Formula, Space group, Case, Functional, Remark, Result, measured
KTlAg₂S₂, "P4/nmm, No. 129", -, r2SCAN meta-GGA, -, density 6.15 g/cm³; energy above competing phases 39 meV/atom; cohesive energy 2.96 eV/atom, -
cesium hexachlorotungstate(V), "C2/c, No. 15", -, r2SCAN+U, -, volume 30 Å³/atom, volume = 28.68 Å³/atom (diffraction)
Cu₃Al₂InO₆, "C2/m, No. 12", -, DFT (PBE), -, mean electron mass 0.60 m_e, -
ScTlSeS, "P2/m, No. 10", periodic 1/1 multilayer, PET-OMat-S (machine-learned potential), -, volume 25 Å³/atom, -
Ba₂CrOsO₆, "P-6m2, No. 187", -, r2SCAN meta-GGA, -, largest atomic moment 2.17 μB; magnetisation 0.00 T, -
magnesium silicide, "Fm-3m, No. 225", uniaxial strain ε = -1.6% along [111], B3LYP, "doubtful: the step to a band edge, which was taken from another method's bands, may not hold here", computed smallest direct gap 3.050 eV, "unstrained Mg2Si (Fm-3m): smallest direct gap = 2.17 eV (roughly, at 77 K, by reflectivity)"
K₅Na₃S₄, "P-43m, No. 215", -, DFT (PBEsol), -, energy of formation -1.0 eV/atom, -
silver tellurite, "P2₁/c, No. 14", -, r2SCAN+rVV10, -, energy of formation -0.7 eV/atom, -